{"compound": "Mg₂PI", "space_group": "No. 166", "method": "r²SCAN", "volume per atom [Å³ per atom]": 25.7}
{"compound": "B2 W₀.₅Mo₀.₅", "method": "GGA-PBE", "E_f [eV per atom]": -0.01}
{"compound": "NiMnCr2O6", "space_group": "R3", "method": "r2SCAN+U", "D_calc [g/cm3]": 5.41, "energy relative to the most stable decomposition products [meV per atom]": 9}
{"compound": "AlCl₃ (aluminum trichloride)", "space_group": "No. 167", "experimental value": "AlCl3 (C2/m): volume = 22.09 Å³/atom (diffraction)", "method": "PET-OMAD-S (machine-learned potential)", "volume per atom [Å³ per atom]": 20.0}
{"compound": "NiSi3P4", "space_group": "I-42m", "method": "r2SCAN, of the electrons alone, at long wavelengths", "double refraction": 0.121, "refractive index": 3.991}
{"compound": "HfWN2", "space_group": "P-6m2", "method": "GGA-PBEsol", "compression modulus [GPa]": 320}
{"compound": "YPtSb", "space_group": "F-43m", "method": "GGA-PBEsol", "compression modulus [GPa]": 111}
{"compound": "HfGeS", "space_group": "No. 129", "method": "GGA-PBE", "shear modulus μ [GPa]": 80.3, "Young's modulus [GPa]": 198}
{"compound": "BaTe₂O₅", "space_group": "No. 14", "method": "r²SCAN", "calculated minimum vertical gap between the valence and conduction bands [eV]": 3.48}
{"compound": "zircon-type NbBO₄", "system": "temperature: 300, grain: 20", "method": "r²SCAN", "four-phonon scattering rate of heat-carrying phonons normalized to their total rate at 300 K (Boltzmann equation, r2SCAN functional) [%]": 2, "phonon MFP at 50% of cumulative κL at 300 K from the Boltzmann transport equation with r2SCAN [nm]": 109.1}
{"compound": "AlInMgO₄", "space_group": "No. 160", "method": "GGA-PBEsol", "static k value": 8.9}
{"compound": "C₇P₂O₃", "space_group": "No. 143", "method": "r2SCAN+rVV10", "magnetic moment [μB/atom]": 0.00}